La4Se3O4 (space group Amm2, #38), -1.6% biaxial strain in the (010) plane
functional: PBEsol
calculated lowest direct band-gap energy E_dir: 1.071 eV
expt.: unstrained La4Se3O4 (Amm2): band gap 1.89 eV (diffuse reflectance)

Zn3S2Te (space group I-4m2), -1.5% uniaxial strain along [001], other dimensions held
functional: r2SCAN
calculated lowest direct band-gap energy E_dir: 1.754 eV

C6Br6 (space group P21/c, #14), on the lattice of C6I6
functional: r2SCAN+D3(BJ)
calculated lowest direct band-gap energy E_dir: 2.854 eV

C2Cl4N3P (space group Cmcm), at 2 GPa
functional: TASK
calculated lowest direct band-gap energy E_dir: 4.309 eV

Ga4Se3S (space group P63mc), +1.2% uniaxial strain along [1-100]
functional: LDA
calculated lowest direct band-gap energy E_dir: 0.779 eV

Sr2Ca2AsBiO (space group I4mm)
functional: GLLB-SC
calculated lowest direct band-gap energy E_dir: 2.239 eV

Ca2SnGeSe4 (space group P2/m, #10), -1.5% biaxial strain in the (001) plane
functional: DD-PBE0
calculated lowest direct band-gap energy E_dir: 1.510 eV

lead hafnate (space group R-3, #148)
functional: PBE0-1/3
calculated lowest direct band-gap energy E_dir: 6.172 eV
expt.: PbHfO3 (perovskite, Pbam): band gap 3.4 eV (optical measurement)

NaHg2GaTe4 (space group I-42m, #121), on the lattice of AgHg2GaTe4
functional: HLE17
calculated lowest direct band-gap energy E_dir: 0.809 eV

ScInN2 (space group R3m, #160), -1.5% biaxial strain in the (0001) plane, other dimensions held
functional: AM05
calculated lowest direct band-gap energy E_dir: 1.359 eV

Ag2GeS3 (space group Cmc21)
functional: evGW0@r2SCAN
calculated lowest direct band-gap energy E_dir: 1.655 eV
expt.: smallest direct gap 2.13 eV (powder, UV-vis diffuse reflectance)

SnWO5 (space group C2, #5), +2% uniaxial strain along [010]
functional: evGW@r2SCAN
calculated lowest direct band-gap energy E_dir: 4.840 eV

BaMgOPo (space group P63mc, #186)
functional: HLE17
calculated lowest direct band-gap energy E_dir: 2.738 eV

CsK2F3 (space group P-3m1)
functional: HSE06
calculated lowest direct band-gap energy E_dir: 7.787 eV
Hill shear modulus: 14.85 GPa
Young's modulus (Voigt–Reuss–Hill average): 37.53 GPa
elastic stiffness constant C11: 45.22 GPa
elastic stiffness constant C12: 16.03 GPa
elastic stiffness constant C13: 18.40 GPa

YSc5WO12 (space group P1, #1), -2% biaxial strain in the (001) plane
functional: DD-r2SCANH
calculated lowest direct band-gap energy E_dir: 5.443 eV

B2NP (space group P3m1, #156), +3% biaxial strain in the (10-10) plane, other dimensions held
functional: N12
calculated lowest direct band-gap energy E_dir: 0.675 eV